Simulation summary

With DFT-PBEsol, we obtain for orthorhombic AlCuTi2 (Cmmm, #65) a lattice constant a of 5.323 Å, a lattice constant b of 7.720 Å and a lattice constant c of 2.864 Å.
Calculations on Cl substituting for Te (3-fold site) in SnGe2SeTe2 (P3m1) (1 in 8) with DFT-PBE yield a lattice constant a of 4.217 Å, a lattice constant c of 11.00 Å, a mean distance from the doped site to its 3 nearest neighbours of 2.864 Å and a change in volume per atom of -0.714 %.
Calculations on BaMg2Bi2 (C2/m) with DFT-PBEsol yield a lattice constant a of 8.396 Å, a lattice constant b of 4.859 Å, a lattice constant c of 8.164 Å, a density of 6.022 g/cm³, a mean distance to the nearest neighbour of 3.068 Å and a mean distance from Bi to its 4 nearest neighbours of 2.957 Å. Experiment gives BaMg2Bi2 (Al2CaSi2 type, P-3m1) a density of 5.95 g/cm³ (X-ray density).
Calculations on orthorhombic H3AlS3 (P2_12_12_1, #19) with DFT-PBE yield a lattice constant a of 6.554 Å, a lattice constant b of 6.559 Å and a lattice constant c of 9.360 Å.
With DFT-PBEsol, we obtain for γ-AlTi (external pressure of 8 GPa) a lattice constant a of 2.740 Å, a lattice constant c of 3.959 Å, a density of 4.181 g/cm³, a mean distance to the nearest neighbour of 2.740 Å, a shortest distance from Al to its first shell of neighbours of 2.740 Å and a longest distance from Al to its first shell of neighbours of 2.770 Å. Experiment gives AlTi (tetragonal P4/mmm) a = 2.831, c = 4.067 Å (phase in multiphase Ta-doped Ti-Al alloy, XRD Rietveld refinement). Experiment gives AlTi (γ, P4/mmm) at ambient pressure a density of 3.83 g/cm³.
Calculations on trigonal La2O2Se (P-3m1, #164) with DFT-PBEsol yield a lattice constant a of 4.046 Å, a lattice constant c of 7.093 Å, a density of 6.421 g/cm³, a mean distance to the nearest neighbour of 2.531 Å, a shortest distance from O to its first shell of neighbours of 2.388 Å and a longest distance from O to its first shell of neighbours of 2.417 Å. Experiment gives it a = 4.07, c = 7.124 Å (hexagonal La2O3 type).
With DFT-PBEsol, we obtain for rhombohedral ZnMgO2 (R3m, #160) ((0001) in-plane biaxial strain of +0.75%) a lattice constant a of 3.255 Å, a lattice constant c of 15.60 Å, a density of 4.234 g/cm³, a mean distance to the nearest neighbour of 1.973 Å, a shortest distance from Zn to its first shell of neighbours of 1.971 Å and a longest distance from Zn to its first shell of neighbours of 1.990 Å.
With DFT-PBEsol, we obtain for monoclinic HfLi2O3 (C2/c, #15) a lattice constant a of 5.324 Å, a lattice constant b of 8.929 Å, a lattice constant c of 5.322 Å, a density of 6.810 g/cm³, a mean distance to the nearest neighbour of 2.055 Å and a β of the conventional cell of 112.1 °. As measured, HfLi2O3 (Cc) has a density of 6.54 g/cm³ (directly measured, not X-ray density).
Calculations on shandite-type Sn2Ni3S2 (external pressure of 7.5 GPa) with DFT-PBEsol yield a lattice constant a of 5.268 Å, a lattice constant c of 12.86 Å, a density of 7.696 g/cm³, a mean distance to the nearest neighbour of 2.290 Å, a shortest distance from Ni to its first shell of neighbours of 2.154 Å and a longest distance from Ni to its first shell of neighbours of 2.154 Å. In the lab, Sn2Ni3S2 (R-3m) at ambient pressure shows a = 5.465, c = 13.196 Å (powder X-ray diffraction). In the lab, Sn2Ni3S2 (rhombohedral, R-3m) at ambient pressure shows a density of 6.97 g/cm³ (calculated from X-ray cell).
Calculations on RuCuAl (F-43m) with DFT-PBEsol yield a lattice constant a of 5.610 Å, a density of 7.209 g/cm³ and a mean distance to the nearest neighbour of 2.429 Å.
With DFT-r2SCAN, we obtain for S substituting for As (S_{As}) in monoclinic Al4GaInP4As2 (C2, #5) (1-in-6 replacement) a lattice constant a of 5.603 Å, a lattice constant b of 16.77 Å, a lattice constant c of 5.595 Å, a mean distance from the doped site to its 4 nearest neighbours of 2.495 Å and a change in volume per atom of -0.670 %.
With DFT-PBEsol, we obtain for antifluorite Mg2Si a lattice constant a of 6.324 Å, a density of 2.015 g/cm³, a mean distance to the nearest neighbour of 2.738 Å and a mean distance from Si to its 8 nearest neighbours of 2.738 Å. Experiment gives it a = 6.39 Å (β, cubic, precipitate phase in Al-Mg-Si alloys) and a density of 2 g/cm³ (293 K, approximate value).
With DFT-PBEsol, we obtain for ZrTiO4 (Pmn21) a lattice constant a of 3.896 Å, a lattice constant b of 6.241 Å, a lattice constant c of 9.274 Å, a density of 2.991 g/cm³, a mean distance to the nearest neighbour of 1.885 Å and a shortest distance between two atoms of 1.792 Å. Experimentally, ZrTiO4 (orthorhombic, Pbcn) has a density of 5.15 g/cm³ (theoretical density from unit cell).
Calculations on Zn substituting for Al (Zn_{Al}) (site 2 of 3) in rhombohedral Al3InO6 (R3, #146) (1-in-12 replacement) with DFT-PBEsol yield a lattice constant a of 4.979 Å, a lattice constant c of 13.44 Å, a mean distance from the doped site to its 6 nearest neighbours of 2.084 Å and a change in volume per atom of 1.577 %.
With DFT-PBEsol, we obtain for hcp Ag ((0001) in-plane biaxial strain of +0.5%) a lattice constant a of 2.886 Å, a lattice constant c of 4.661 Å, a density of 10.65 g/cm³, a mean distance to the nearest neighbour of 2.865 Å, a shortest distance from Ag to its first shell of neighbours of 2.865 Å and a longest distance from Ag to its first shell of neighbours of 2.886 Å. As measured, unstrained Ag (P63/mmc) has a = 2.93, c = 4.79 Å (diffraction). As measured, unstrained Ag (phase not stated) has a density of 10.5 g/cm³ (293 K, cubic).
Calculations on hexagonal AlHf4N3 (P6_3/mmc, #194) with DFT-PBE yield a lattice constant a of 3.196 Å, a lattice constant c of 24.82 Å, a density of 11.84 g/cm³, a mean distance to the nearest neighbour of 2.334 Å, a shortest distance from Al to its first shell of neighbours of 2.948 Å and a longest distance from Al to its first shell of neighbours of 3.196 Å.
Calculations on Cs3RbBr2I2 (R-3m) with DFT-PBEsol yield a lattice constant a of 5.161 Å and a lattice constant c of 51.07 Å.
With DFT-PBEsol, we obtain for antifluorite Na2Se (external pressure of 1 GPa) a lattice constant a of 6.679 Å, a density of 2.785 g/cm³, a mean distance to the nearest neighbour of 2.892 Å, a shortest distance from Na to its first shell of neighbours of 2.892 Å, a longest distance from Na to its first shell of neighbours of 2.892 Å and a change in volume of -3.540 %. Measurements on Na2Se (Fm-3m) at ambient pressure find a density of 2.625 g/cm³ (283 K). Measurements on Na2Se (fluorite, Fm-3m) at ambient pressure find a = 6.81 Å (X-ray diffraction).
Calculations on 3C-SiC (F-43m, #216) with DFT-PBEsol yield a lattice constant a of 4.356 Å, a density of 3.222 g/cm³, a mean distance to the nearest neighbour of 1.886 Å, a shortest distance from Si to its first shell of neighbours of 1.886 Å and a longest distance from Si to its first shell of neighbours of 1.886 Å. Experimentally, it has a = 4.358 Å (β) and a density of 3.18 g/cm³ (whiskers, mostly beta).
With DFT-PBEsol, we obtain for cubic AlAg2Sc (Fm-3m, #225) a lattice constant a of 6.511 Å, a density of 6.922 g/cm³ and a mean distance to the nearest neighbour of 2.819 Å. When it is measured, a = 6.564 Å (diffraction).
Calculations on ScAl2N3 (I-4m2) with DFT-PBEsol yield a lattice constant a of 3.200 Å, a lattice constant c of 13.67 Å, a density of 3.344 g/cm³, a mean distance to the nearest neighbour of 1.942 Å, a shortest distance from Al to its first shell of neighbours of 1.917 Å and a longest distance from Al to its first shell of neighbours of 1.920 Å.
Calculations on sulvanite-type NbCu3S4 with DFT-PBEsol yield a lattice constant a of 5.424 Å, a density of 4.284 g/cm³ and a mean distance to the nearest neighbour of 2.316 Å. When it is measured, a = 5.5 Å (X-ray diffraction).
Calculations on B1 MgSe (external pressure of 6 GPa) with DFT-PBEsol yield a lattice constant a of 5.309 Å, a density of 4.584 g/cm³, a mean distance to the nearest neighbour of 2.655 Å, a shortest distance from Mg to its first shell of neighbours of 2.655 Å, a longest distance from Mg to its first shell of neighbours of 2.655 Å and a change in volume of -7.537 %. Measurements on MgSe (rock salt, Fm-3m) at ambient pressure find a density of 4.21 g/cm³. Measurements on MgSe (rock-salt, Fm-3m) at ambient pressure find a = 5.45 Å (298 K).
With rev-vdW-DF2, we obtain for orthorhombic BN (Fmm2, #42) ((010) in-plane biaxial strain of -1%) a lattice constant a of 2.489 Å, a lattice constant b of 6.592 Å, a lattice constant c of 4.304 Å, a density of 2.334 g/cm³, a mean distance to the nearest neighbour of 1.436 Å and a shortest distance from N to its first shell of neighbours of 1.436 Å. In the lab, unstrained BN (cubic, F-43m) shows a density of 3.48 g/cm³ (theoretical full density).